Simulation summary

orthorhombic SnTiSe3 (Pnma), gap: HSE06, wavelength: 589, thickness: 500
functional: r2SCAN+rVV10
calculated Kane energy of the transition across the least direct gap: 0.01 eV

monoclinic MoWS3Se (Pm), 2D sheet, thickness of 2 layers
functional: HSE06@PBE
remark: doubtful
surface ionization energy: 5.7 eV

AcBe2Si2 (I4/mmm)
functional: DFT (r2SCAN)
net moment: 0.0 μB/atom

4H-plumbous iodide (P63mc), 2D sheet, 1L
functional: PET-MAD-S 1.6+D3(BJ) (machine-learned potential)
cleavage energy: 0.2 J/m2

hexagonal NbNaS2 (P63/mmc), -1.5% axial strain in the [0001] direction
functional: DFT-PBEsol
volume: 17 Å³/atom
experiment: unstrained NbNaS2 (P63/mmc): volume = 17.81 Å³/atom (diffraction)

trigonal HgCdS2 (P3m1)
functional: PBE0@PBE
calculated band gap: 1.8 eV

CsCl-type caesium iodide (Pm-3m)
functional: DFT (LDA)
longitudinal speed of sound in a polycrystal: 2.453 km/s
transverse speed of sound in a polycrystal: 1.412 km/s
elastic Debye temperature: 133.7 K
experiment: longitudinal speed of sound = 2.212 km/s (CsCl structure, polycrystal, derived from elastic constants and density, VRH average), transverse speed of sound = 1.276 km/s (CsCl type, 286 K, Hill average from single-crystal constants, ultrasonic pulse), Debye temperature = 102 K (from measurements near half the Debye temperature)

triclinic CuCs2O3 (P-1)
functional: r2SCAN+rVV10
largest atomic moment: 0.30 μB
magnetisation: 0.00 T